Simulation summary

When Mn9CoPt2 (P-3m1) is calculated with HISS (remark: not the ground state), the computed band gap is 0.00 eV.
We ran r2SCAN on LaRh6Si3Sb (P-6m2) and found that its computed band gap is 0.00 eV.
When unstrained Nb5Se4 (I4/m) is measured, the band gap is 0 eV (a metal, no gap). When Nb5Se4 (I4/m) (+2% biaxial strain in the (110) plane) is calculated with HSE06, the computed band gap is 0.00 eV.
When Cs3Ag2HgF9 (P-3m1) is calculated with HSE06, the computed band gap is 0.07 eV.
Measurements on Tl2TeBr6 (P4/mnc) find an optical gap of 2.06 eV (optical). We ran DD-r²SCANH with spin-orbit coupling on Tl2TeBr6 (P4/mnc) (based on the r²SCAN-rVV10 crystal structure) and found that its computed band gap is 2.95 eV.
We ran HSE06 on Pu2SeCl2 (R-3m) and found that its computed band gap is 0.00 eV.
When CsLi2TeCl (I4mm) is calculated with HSE06, the computed band gap is 3.47 eV.
When Pb2Te2O7 (Cm) is calculated with HSE06, the computed band gap is 3.48 eV.
We ran HSE06 on AgRhF6 (P21/c) and found that its computed band gap is 1.54 eV.
We ran HSE06 on BaPaTaO6 (P-31c) and found that its computed band gap is 5.32 eV.
When Ti4Te3Se (C2) is calculated with LDA, the computed band gap is 0.00 eV.
When Pb3SnS4 (Cmmm) (at 1.5 GPa) is calculated with LDA, the computed band gap is 0.00 eV.
When NiCu2Au4 (I4/mmm) is calculated with HSE06, the computed band gap is 0.00 eV.
When C6H11NO (C2/c) is calculated with HSE06, the computed band gap is 6.06 eV.
When PtV3O9 (C2/c) is calculated with r2SCAN, the computed band gap is 0.00 eV.
We ran HSE06 on Ag3Bi (P63/mmc) and found that its computed band gap is 0.00 eV.
When Mg4VO5 (I4/m) is calculated with r²SCAN+U+rVV10, the computed band gap is 2.55 eV.
We ran rSCAN on ordered Hf0.5Zr0.5O2 (P-4m2) and found that its computed band gap is 4.81 eV.
We ran HSE06 on ordered Cd0.25Hg0.25Zn0.5S (Pm) (lattice parameters set to CdHgZn2Se4 values) and found that its computed band gap is 1.56 eV.
We ran AM05 on Al2PAs (P-4m2) and found that its computed band gap is 1.18 eV.
We ran HISS on a (0001)-oriented MgCoO3 surface (R-3) (thickness t = 9.0 Å) and found that its computed band gap is 3.59 eV.
When CsPCl4 (C2/m) is calculated with HSE06, the computed band gap is 4.46 eV.
When C22H18N2O4 (P-1) is calculated with HSE06, the computed band gap is 3.49 eV.
We ran r²SCAN+rVV10 on Cu2NpBr6 (P21/c) and found that its computed band gap is 1.08 eV.